First-principles data

We ran r2SCAN with HSE06 band edges on a V(Zr) center in wurtsalt ZrZnN2 (in equilibrium with the phases into which the crystal would decompose) (remark: further charges may be stable) and found that its E_form (EF at midgap) is 4.34 eV.
When FeK2GeTe4 (space group I-42m, no. 121) is calculated with WC, the net magnetization is 0.50 μ_B/atom.
We ran r2SCAN+rVV10 on TiNiTe2 (space group Cmce, no. 64) and found that its ε2^inter(3 eV) is 12 and its ε2^inter(5 eV) is 7.4.
When CaH2Cl6 (space group C2/c, no. 15) is calculated with r2SCAN+rVV10, the H 1s orbital occupancy per atom is 0.4, the centre of gravity of the occupied H 1s states with respect to the top of the valence band is -5.62 eV, the Cl 3p orbital occupancy per atom is 5.4 and the centre of gravity of the occupied Cl 3p states with respect to the top of the valence band is -2.06 eV.
We ran DFT-r2SCAN on AlCu5La6 (space group Cmmm, no. 65) and found that its average Bader volume per La atom is 24.4 Å^3, its average Bader volume per Cu atom is 24.6 Å^3 and its average Bader volume per Al atom is 27.2 Å^3.
When MgCaGe (space group Pnma, no. 62) is calculated with DFT-r2SCAN, the C44 is 50.6 GPa, the C55 is 40.8 GPa and the C66 is 44.1 GPa.
We ran r2SCAN+rVV10 on La2SnAs4 (space group P-4m2) and found that its bare Drude plasma energy is 3.65 eV, its lowest unscreened intraband plasma energy over electric-field directions is 1.73 eV, its lowest bulk plasmon energy is 14.55 eV, its solar absorptance at zero transmittance is 47 %, its visible light transmittance of a 10 nm film is 37 % and its spectral width of the indefinite-permittivity range is 0.47 eV.
We ran DFT-r2SCAN on V2MnSn5Si (space group C2) (+2.4% biaxial strain in the (001) plane) and found that its maximum distance from Mn to its first-shell neighbors is 3.207 Å and its perpendicular strain ε⊥ along the (001) normal is -2.428 %.
We ran DFT-r2SCAN on CuAlTeSe (space group I212121) (at 600 K) and found that its median mean free path (MFP) of heat-conducting phonons is 59 nm, its median group velocity vg of the heat carriers is 2.2 km s⁻¹ and its median heat-carrier lifetime is 21 ps.
When Cd2CuRb3F9 (space group C2/m, no. 12) is calculated with DFT-r2SCAN, the average electron effective mass is 7.70 m_0.
When TaKTe2 (space group P6_3/mmc, no. 194) is calculated with r2SCAN+rVV10, the G is 34 GPa and the Young's modulus of elasticity is 84 GPa.
When the (30-1) surface of Ga2Ti7O6 (space group C2/m) is calculated with DFT-r2SCAN, the γ_surf is 1.31 J m⁻².
When a (010)-oriented surface of Al2In2AsSb3 (space group P1, no. 1) (11.0 Å film) is calculated with HSE12s, the calculated energy band gap is 1.08 eV.
We ran DFT-r2SCAN on SnPtTe (space group P2_13, no. 198) and found that its G is 60.9 GPa, its Young's modulus of elasticity is 153 GPa, its Poisson's ratio (μ) is 0.26, its D_calc is 10.5 g/cc, its incompressibility K is 107 GPa and its universal elastic anisotropy index is 0.14.
We ran DFT-r2SCAN on Ga2ZnMgSc2 (space group P-6m2, no. 187) and found that its Mg–Ga nearest-neighbor distance is 2.55 Å, its Zn–Ga nearest-neighbor distance is 2.55 Å and its Sc–Zn nearest-neighbor distance is 3.01 Å.
When Ga5Co2Ti (space group I4/mmm, no. 139) is calculated with DFT-r2SCAN, the formation energy from the elements is -0.28 eV per atom.
We ran DFT-r2SCAN on Al2ZnHg2Ni4 (space group I4/mmm, no. 139) and found that its mean atomic volume is 13.7 A^3/atom.
We ran DFT-r2SCAN on Cr5WV6 (space group Cmmm, no. 65) and found that its D_calc is 7.99 g/cc.
We ran DFT-r2SCAN on Ru2MnV3 (space group P4/mmm, no. 123) and found that its G is 100 GPa, its Young's modulus of elasticity is 252 GPa, its Poisson's ratio (μ) is 0.25, its D_calc is 8.54 g/cc, its incompressibility K is 171 GPa and its universal elastic anisotropy index is 0.01.
We ran DFT-r2SCAN on Pd3NiTi2HfAs4 (space group Pm, no. 6) and found that its Hf 5d orbital occupancy per atom is 3.1, its DOS-weighted average of E − EF over occupied Hf 5d states is -3.28 eV, its Ti 3d orbital occupancy per atom is 2.9, its DOS-weighted average of E − EF over occupied Ti 3d states is -2.23 eV, its Ni 3d orbital occupancy per atom is 8.9 and its DOS-weighted average of E − EF over occupied Ni 3d states is -2.10 eV.
When Ta4CN3 (space group Pm-3m, no. 221) is calculated with DFT-r2SCAN, the average Bader volume per Ta atom is 10.8 Å^3, the average Bader volume per C atom is 11.4 Å^3 and the average Bader volume per N atom is 10.4 Å^3.
When the (111) surface of Ba3Ga2N4 (space group Pnna) (ending in Ba over Ga and N) is calculated with DFT-r2SCAN, the unoccupied surface-state position below the conduction band edge is 0.91 eV and the tensile surface stress τ averaged over in-plane directions is 1.0 N/m.
When RhI3 (rhodium(III) iodide) (space group C2/m, no. 12) is calculated with r2SCAN+SOC, the r2SCAN band gap with spin-orbit coupling is 1.02 eV. Experiment gives it an optical gap of 1.2 eV (powder).
When IrCu2S4 (space group Imma, no. 74) is calculated with DFT-r2SCAN, the ρλ along the worst axis is 36.4 ×10⁻¹⁶ Ω m².
When Li2CrVP4O14 (space group P1, no. 1) is calculated with r2SCAN+U shifted to the HSE06 gap, the n (λ = 589 nm, E at 32° to b) is 1.66, the refractive index at 589 nm at 26° to the c axis is 1.68 and the index of refraction at 17° to the a-axis for a wavelength of 589 nm is 1.70.
We ran TASK on a (010)-oriented surface of CdMg2Te3 (space group Cc, no. 9) (20.5 Å film) and found that its surface ionization potential (IP) is 6.11 eV.
We ran DFT-r2SCAN on Sr3Au4In (space group Immm) and found that its average Bader volume per Sr atom is 20.5 Å^3, its average Bader volume per Au atom is 36.5 Å^3 and its average Bader volume per In atom is 28.8 Å^3.
We ran DFT-r2SCAN on MgCd4Te5 (space group I-4m2, no. 119) and found that its lowest ω_opt(Γ) (< 0 if imaginary) is 29.90 1/cm, its direction-averaged optical dielectric constant is 6.878 and its mean long-wavelength refractive index is 2.623.
We ran DFT-PBEsol on Al3Pt2Pd (space group P4/mmm, no. 123) and found that its DOS near EF (about ±0.2 eV) is 0.312 states/eV per atom, its Voigt–Reuss–Hill shear modulus is 49.01 GPa, its Hill-averaged Young's modulus is 135.4 GPa, its stiffness matrix element C11 is 214.2 GPa, its stiffness matrix element C12 is 179.2 GPa and its stiffness matrix element C13 is 176.5 GPa.
When C9H14CuF3O3S (space group P-1, no. 2) is calculated with r2SCAN+rVV10, the hole effective mass mh* at 2° from [100] is 33 m_0.
When BiSn4Sb3 (space group Pm-3m, no. 221) is calculated with r2SCAN+rVV10 (remark: metallic, and in good metals electrons carry most of the heat), the B/G is 2.01, the longitudinal speed of sound is 3.62 km s⁻¹, the shear wave velocity is 1.98 km s⁻¹, the Debye-averaged speed of sound is 2.20 km s⁻¹, the ΘD is 213 K and the amorphous limit of the lattice thermal conductivity is 0.45 W/mK.
When ScMgZr (space group P4/nmm) is calculated with DFT-r2SCAN, the wavelength of the dip in R(λ) is 440 nm and the dip reflectance is 55 %.